Simulation summary

When monoclinic W2ZnO2S5 [C2, monoclinic] is calculated with r²SCAN+D4, the density is 4.27 g/cm³ and the energy above competing phases is 317 meV/atom. When tetragonal FeCa2O4 [I4/mmm, tetragonal] is calculated with r2SCAN, the computed band gap is 0.00 eV. When trigonal Cu3Pt2 [P-3m1, trigonal] is calculated with SevenNet-0 (machine-learned potential) (remark: without LO-TO splitting), the highest zone-center phonon frequency is 229 cm-1. We ran r²SCAN+rVV10 on rhombohedral BiBaPo8 [R-3m, rhombohedral] and found that its volume is 38.4 Å³/atom. We ran PBEsol on Si: silicon with 2 As added and 3 Si removed, structure 641de4 and found that its energy from the start is -0.46 eV. When tetragonal Mo2Ta [I4/mmm, tetragonal] is calculated with r2SCAN, the lowest optical phonon at the zone centre (negative if imaginary) is 167.1 cm⁻¹. When GaHfS4Cl [Pmmn] is calculated with HSE06, the computed least direct gap is 1.73 eV. We ran r2SCAN on hexagonal ordered Si0.5Sn0.5 [P-6m2, hexagonal] and found that its lattice constant a is 4.232 Å, its lattice constant c is 6.994 Å, its density is 4.494 g/cm³, its mean distance to the nearest neighbour is 2.485 Å, its shortest distance from Sn to its first shell of neighbours is 2.602 Å and its longest distance from Sn to its first shell of neighbours is 2.839 Å. We ran r2SCAN on trigonal NbRuN2 [P-3m1, trigonal] and found that its lowest optical phonon at the zone centre (negative if imaginary) is -207.9 cm⁻¹. Measurements on Cs2WBr6 (Fm-3m) find a volume of 34.34 Å³/atom (diffraction). We ran r²SCAN+rVV10 on Cs2WBr6 [Fm-3m] and found that its volume is 33.6 Å³/atom. We ran PBEsol on tetragonal ordered Hf0.75Zr0.25N [P4/mmm, tetragonal] and found that its bulk modulus is 285 GPa. We ran HSE06 on orthorhombic ScTeCl [Pmmn, orthorhombic] and found that its computed least direct gap is 1.30 eV.